When MnFe2Si (Fm-3m) (-1% biaxial strain in the (001) plane) is calculated with DFT-LDA, the total magnetic moment per atom is 0.75 Bohr magnetons per atom. Experimentally, unstrained MnFe2Si (Fm-3m) has a saturation moment per atom of 0.4625 μB (2 K, spontaneous magnetization).
We ran DFT (r2SCAN) on AsLa8Sn5 (I-4, tetragonal) and found that its per-atom electron population of the occupied La(5d) states is 2.0, its La 5d-band center vs. EF (occupied states) is -1.94 eV, its per-atom electron population of the occupied La(4f) states is 0.1, its La 4f-band center vs. EF (occupied states) is -1.36 eV, its per-atom electron population of the occupied Sn(5s) states is 1.4 and its Sn 5s-band center vs. EF (occupied states) is -6.98 eV.
We ran r2SCAN+rVV10 on CdCsSe3Y (Cmcm, orthorhombic) (600 K) and found that its a-axis κph within one 100 nm crystallite is 0.89 W/mK, its κL along b in a single 100 nm grain is 0.32 W/mK and its lattice thermal conductivity κL of an individual 100 nm crystallite along the c axis is 0.67 W/mK.
When O7P2Te (P-1, triclinic) is calculated with DFT (r2SCAN), the C24 is -9.4 GPa, the C25 is 6.5 GPa, the C26 is -17.8 GPa, the C34 is -19.3 GPa, the C35 is 6.9 GPa and the C36 is -9.0 GPa.
We ran DFT (r2SCAN) on CrCo5 (Amm2) and found that its Bader volume averaged over Cr sites is 10.0 Å^3 and its Bader volume averaged over Co sites is 11.0 Å^3.
We ran r2SCAN+rVV10 on Na3Tl3GeI8 (R-3m) and found that its rms atomic displacement of sodium per Cartesian direction at 298 K is 0.189 Å, its rms atomic displacement of thallium per Cartesian direction at 298 K is 0.194 Å, its rms atomic displacement of germanium per Cartesian direction at 298 K is 0.164 Å and its rms atomic displacement of iodine per Cartesian direction at 298 K is 0.172 Å.
When a gallium-on-antimony substitution (GaSb) (site 3 of 3) in La4Ni3Sb8 (Fmm2, orthorhombic) (substituted fraction x = 1/16) is calculated with DFT (r2SCAN), the near-Fermi-level density of states (DOS, window half-width ≈ 0.4 eV) is 0.515 states/eV per atom.
When AgCuO4P (P21/c, monoclinic) is calculated with DFT (r2SCAN), the valence-band separation Ev1 − Ev2 within the VBM spin channel is 0.00 eV.
When I3InRb (P-1, triclinic) is calculated with r2SCAN + spin-orbit coupling, the VB spin splitting is 0.00 meV, the valence-band linear Rashba/Dresselhaus spin-splitting coefficient is 0.00 eV Å, the CB spin splitting is 0.00 meV and the conduction-band spin-splitting coefficient α is 0.00 eV Å.
We ran DFT (r2SCAN) on BNi13Pd3 (R-3m, rhombohedral) and found that its average volume per atom is 11.2 Å3/atom.
When CrFeTa2 (Fm-3m, cubic) is calculated with DFT (PBEsol), the lowest q = 0 optical phonon frequency ν_opt (minus sign if imaginary) is 171.9 cm^-1.
When the (101) surface of chalcopyrite As2BeGe (top layer a half layer of As, then Be, from the bulk band edges) is calculated with DFT (r2SCAN), the surface ionisation energy is 4.71 eV.
When InNi4O14Tl3 (R-3m, rhombohedral) is calculated with r2SCAN+U, the bulk modulus is 211 GPa.
We ran r2SCAN+rVV10 on AlAuBa2 (R3m, rhombohedral) and found that its C11 is 39.1 GPa, its C12 is 13.8 GPa, its C13 is 3.8 GPa, its C33 is 19.3 GPa, its C44 is 0.6 GPa and its C14 is 1.1 GPa.
We ran r2SCAN with HSE06 band edges on an aluminum-on-beryllium substitution (AlBe) in BaBe2O7Si2 (Pmn21, orthorhombic) and found that its ZPL energy for hole capture by the -1 charge state is 5.84 eV, its structural relaxation energy after a defect of charge -1 captures a hole is 3.19 eV, its average vibrational quantum for hole capture by a center of charge -1 is 56 meV, its lower bound on the Huang–Rhys factor S for hole capture in charge state -1 is 57.2, its classical activation barrier to radiationless hole capture at a centre of charge -1 is 0.55 eV and its Eem (radiative h⁺ capture, initial charge -1) is 2.65 eV.
We ran DFT (PBEsol) on LaRu2Ge (Cmcm) and found that its average volume per atom is 19.3 Å3/atom.
When P-3m1 TiTe2(0001) on Ia-3 La2O3(110) is calculated with r2SCAN+rVV10 with HSE06 band edges (remark: this method failed a lab check: a barrier's change between two metals on one substrate), the Schottky barrier to the conduction band is 4.01 eV and the Schottky barrier to the valence band is 0.898 eV.
We ran DFT (PBEsol) on CuLa2O12Sr2W2 (R-3m, rhombohedral) and found that its total magnetic moment per atom is 0.05 Bohr magnetons per atom.
When Ag3Ga3Sr (R-3m, rhombohedral) is calculated with DFT (r2SCAN), the hyperbolic window width is 0.00 eV and the average imaginary part of the interband relative permittivity (800–2500 nm) is 55.
We ran optB88-vdW on Se4Sn2Sr (Fdd2, orthorhombic) and found that its enthalpy of formation is -0.87 eV/atom.
We ran DFT (r2SCAN) on a neutral indium antisite on the sulfur site (InS) (site 2 of 4) in ordered In0.25Ga0.75S (R3m, rhombohedral) (periodic cell with 32 atoms) (remark: doubtful) and found that its net magnetic moment of the simulation cell (spin only) is 0.996 Bohr magnetons and its largest local magnetic moment (spin contribution) is 0.115 Bohr magnetons.
When the (10-11) surface of AlCs6K3Sb4 (P63/mmc, hexagonal) (top layer a half layer of K, then a half layer of Sb, a half layer of K and Cs, from the bulk band edges) is calculated with hybrid DFT (HSE06), the CBM depth below vacuum is 1.22 eV.
We ran r2SCAN+U shifted to the HSE06 gap on KMnO8Sn3 (Cm, monoclinic) and found that its calculated absorption onset relative to the band gap is 0.03 eV, its photon energy hν at the 10 per micron onset of direct absorption is 4.36 eV, its linear absorption coefficient (direct transitions, 589 nm) is 0.84 per μm and its maximum theoretical PV efficiency for a 0.5-micrometer-thick absorber (direct absorption only) is 20.7 %.
We ran DFT (PBEsol) on PbS2Se3Sn4 (Imm2, orthorhombic) and found that its lowest q = 0 optical phonon frequency ν_opt (minus sign if imaginary) is -56.27 cm^-1.